DFT results

GaSe/antimonene bilayer by r2SCAN+rVV10 with HSE06 band edges (remark: this method failed a lab check: barrier for holes) → valence band offset ΔEv (positive if lower in GaSe) 1.479 eV
rhombohedral CaSnN2 (space group #166) by r2SCAN meta-GGA → computed minimum vertical gap between the valence and conduction bands 2.16 eV, computed band gap with SOC 2.16 eV; vs lab value: band gap 2.3 eV (UV-vis diffuse reflectance)
monoclinic Ba2Bi2S5 (space group #12) by r2SCAN+rVV10 → slope of Eg versus pressure -44.3 meV/GPa, computed dE_g/d ln V 2.30 eV, computed aV (lowest direct gap) 0.79 eV, bulk modulus 51.9 GPa
orthorhombic LaAg2Al (space group #62) by r2SCAN meta-GGA → plasma frequency 2.30 eV, Fermi-surface rms average of vF 2.84 ×10⁵ m/s, λ × ρ0 28.5 ×10⁻¹⁶ Ω m², ωp,min 2.25 eV, largest intraband plasma frequency 2.35 eV, ρ0λ along the best axis 26.7 ×10⁻¹⁶ Ω m²
tetragonal Ca6MgGa (space group #139) by r2SCAN meta-GGA → shear modulus G 15.3 GPa, E-modulus 37.6 GPa, Poisson's ratio ν 0.23, mass density 1.99 g/cm³, bulk modulus 23.0 GPa, AU 1.1
AlSCl, neutral V_{S} defect in a sheet, 36-atom cell by DFT-LDA (remark: doubtful) → E_vac − E_CBM 5.14 eV
half-Heusler ZrCoAs by r2SCAN meta-GGA → mass density 7.65 g/cm³, decomposition energy (negative if stable) -3 meV atom⁻¹, cohesive energy of the solid 5.32 eV/atom
monoclinic Sr8Fe2Ru2O13 (space group #12) by r2SCAN+U → effective mass of electrons 9.40 mₑ
tetragonal ScCrRu4Ga2 (space group #123) by r2SCAN meta-GGA → ε′(633 nm) 3.7, imaginary part of the relative permittivity at 633 nm 30
orthorhombic YAgTeSe (space group #35) by r2SCAN+rVV10 → formation energy from the elements -1.25 eV/atom
orthorhombic Y5Mg2Ni2 (space group #64) by r2SCAN meta-GGA → occupation n_4d per Y atom 2.2, mean energy of the filled yttrium 4d states measured from the Fermi level -1.53 eV, occupation n_3d per Ni atom 8.9, mean energy of the filled nickel 3d states measured from the Fermi level -2.10 eV
rhombohedral Dy2CO (space group #166) by r2SCAN meta-GGA → formation energy from the elements -1.98 eV/atom